First-principles data

hybrid DFT (HSE06) run on Rb2MgBr2Cl2 (I4/mmm) finished: computed least direct gap = 5.67 eV
hybrid DFT (HSE06) run on Mg4Sc5In3S16 (P2) finished: computed least direct gap = 2.94 eV, computed band gap with spin-orbit coupling = 2.92 eV
GW (G0W0@r2SCAN) run on β-gallium(II) sulfide (P63/mmc) finished: computed least direct gap = 3.13 eV, quasiparticle weight at valence top = 0.78, quasiparticle weight at conduction bottom = 0.80, computed band gap with spin-orbit coupling = 2.76 eV, computed least direct gap with spin-orbit coupling = 3.13 eV; vs measured: smallest direct gap = 2.92 eV (modulated reflectance at room temperature), band gap = 2.5 eV
hybrid DFT (HSE06) run on SrAgTiTaO6 (R3) finished: computed least direct gap = 3.40 eV, computed band gap with spin-orbit coupling = 3.24 eV